Simulation summary

compound; space group; system; lab value; method; remark; result
yttrium gallium garnet (Y3Ga5O12); -; -; -; PBE0; -; formation energy from the elements -2.69 eV atom⁻¹
ordered Si0.125Ge0.875; P-4m2, #115; -3% uniaxial strain along [001]; -; MGGAC; -; computed E_g^dir 0.839 eV
MnPdSb6; C2/m; -; -; r²SCAN+rVV10; -; density of states at the Fermi level with spin-orbit coupling 0.43 per eV per atom
PtIn3; Cmcm, #63; -; -; r2SCAN; -; "Bader volume averaged over Pt sites 24.2 Å³; Bader volume averaged over In sites 20.7 Å³"
Sc6UO12; R-3, #148; -; -; HSE06; -; "computed direct gap E_g^dir 3.98 eV; computed band gap including spin-orbit coupling 3.63 eV; computed E_g^dir (with SOC) 3.69 eV"
Zn3N2; P63mc; -; Zn3N2 (Ia-3): formation enthalpy -43.5 kJ/mol (by oxide melt drop solution calorimetry); r2SCAN; -; formation energy from the elements 0.03 eV atom⁻¹
In4Ga3Sb3As4; R3m, #160; -; -; PET-OMat-S (machine-learned potential); -; formation energy from the elements -0.16 eV atom⁻¹
Fm-3m Pt(111) on R-3c MgCO3(10-14); -; -; -; r²SCAN+rVV10 with HSE06 band edges; this method failed a lab check: a barrier's change between two metals on one substrate; "Schottky barrier height for electrons 3.56 eV; Schottky barrier height for holes 3.59 eV"
Co4SnS8; F-43m, #216; -; -; r2SCAN; -; "mean on-site force constant Φ_ii of Co 241 N/m; mean on-site force constant Φ_ii of Sn 219 N/m; mean on-site force constant Φ_ii of S 168 N/m"
Be2B2PN5; C2, #5; (011) slab; -; r2SCAN; may be polar; γ_surf 2.64 J m-2
C12H12F6N2O4Si; P21/c; -; -; r²SCAN+rVV10; -; minimum Si–F interatomic distance 1.68 Å
BaAu2SnS4; C2221, #20; substitutional Sb impurity at the Sn site (Sb(Sn)), in the growth that favours it most; -; r²SCAN+rVV10 with HSE06 band edges; -; "formation energy in the +1 charge state with the Fermi level at the valence band maximum 0.25 eV; formation energy in the -1 charge state with the Fermi level at the valence band maximum 1.25 eV"
MgW2O6; Pmn21, #31; -; -; r²SCAN+U; -; c_v at 298 K 0.348 J/g·K
Rb2Na3InO4; Pnnm, #58; -; -; r2SCAN; -; "convex hull distance ΔE_hull 0.0 meV/atom; atomization energy per atom 3.38 eV atom⁻¹; crystallographic density D_x 3.98 g/cc"
Ag3Cd2PuO6; C2/m, #12; -; -; HSE06; -; computed energy band gap 2.05 eV
trirutile Bi2MgO6(110) deposited on cubic Si(110); -; -; -; r²SCAN+rVV10; -; "work of separation 4.35 J m-2; shortest distance across the interface 1.60 Å"
K2CaCdSb2; P-4m2, #115; +2.4% uniaxial strain along [100]; -; AM05; -; "E_strain 2.335 meV/atom; σ (uniaxial, tension positive) 0.932 GPa"
Sc3TaNb2C6; C2/m, #12; -; -; HSE06; -; computed energy band gap 0.00 eV
YRhTe; F-43m, #216; at 600 K; -; r2SCAN; -; "lattice heat conductivity 3.3 W/(m·K); lattice thermal conductivity κ_l in the absence of isotopic disorder 3.3 W/(m·K); phonon thermal conductivity for a grain size of 100 nm 2.6 W/(m·K); lattice heat diffusivity 1.8 mm²/s; C_V/V 1.79 MJ/(m³ K); heat-capacity-weighted anharmonic linewidth (% of frequency) 1.8"
La2Pd3AuAs4; C222; -; -; PBEsol; -; electronic DOS in a window of about ±0.4 eV centered on the Fermi energy 0.367 states/eV per atom
TlLuS2; R-3m, #166; -; -; HSE06+SOC; -; intrinsic electron or hole concentration at 900 K 3.5e+15 cm⁻³
Sc3Ir2Ga4; C2/m, #12; -; -; PET-MAD-S 1.6 (machine-learned potential); -; "Voigt–Reuss–Hill shear modulus 52.71 GPa; Young's modulus E in the Hill approximation 137.6 GPa; Poisson's ratio (Voigt–Reuss–Hill average) 0.306; polycrystalline longitudinal elastic wave velocity v_l 4.661 km s⁻¹; polycrystalline transverse sound velocity 2.466 km s⁻¹; Debye temperature from elastic constants 319.2 K"
Mg2ZnP2; P3m1, #156; -; -; r²SCANh; -; formation energy from the elements -0.66 eV atom⁻¹
Ag3Cu7; P4/mmm, #123; (110) slab, 8.0 Å film; -; PBEsol; -; workfunction 4.72 eV
BaPbW2O8; I-4m2, #119; -; -; HSE06+BSE; -; "lowest direct exciton binding energy 1.660 eV; photon energy of the first optically allowed exciton resonance 4.629 eV; refractive index at λ = 589 nm from the Bethe–Salpeter equation 2.015"
Sc2Pd3Ge2; C2/m, #12; -; -; r2SCAN; -; "Sc 3d partial density of states at the Fermi level per eV per Sc atom 0.60; Pd 4d partial density of states at the Fermi level per eV per Pd atom 0.16; Ge 4s partial density of states at the Fermi level per eV per Ge atom 0.038; Ge 4p partial density of states at the Fermi level per eV per Ge atom 0.18"
ordered SrIn1.5Ga0.5; Cm, #8; -; -; r2SCAN; -; stiffness matrix element C46 1.6 GPa
Sr2Ca6Mn8O21; P1, #1; -; -; r²SCAN+U; -; "Drude plasma frequency 1.65 eV; rms electron group velocity at E_F 3.59 ×10⁵ m/s; electrical resistivity times electron MFP 68.3 ×10⁻¹⁶ Ω m²; lowest free-carrier plasma energy 1.17 eV; maximum Drude plasma frequency 2.33 eV; ρλ product along the best axis 36.3 ×10⁻¹⁶ Ω m²"
ordered Si1.5Ge0.5C3; Cm, #8; -0.75% biaxial strain in the (100) plane; -; LAK; -; computed E_g^dir 1.624 eV
barium iodate; Pa-3, #205; -; Ba(IO3)2 (monoclinic, C2/c): formation enthalpy -1048 kJ/mol; r2SCAN; -; formation energy from the elements -1.04 eV atom⁻¹
Co2Si-type distrontium germanide; -; at 300 K; -; r2SCAN; -; "phononic part of the thermal conductivity for heat flow along the crystallographic a axis 1.2 W/(m·K); LTC along the b-axis 1.2 W/(m·K); κ_L,c 1.3 W/(m·K)"
ordered Zr0.75Ti0.25O2; P-43m, #215; substitutional N impurity at the O site (N(O)) (4-fold site), 12.5% N; -; PBEsol; -; "total magnetization of the cell 1 μB; largest local magnetic moment (spin contribution) 0.455 μB"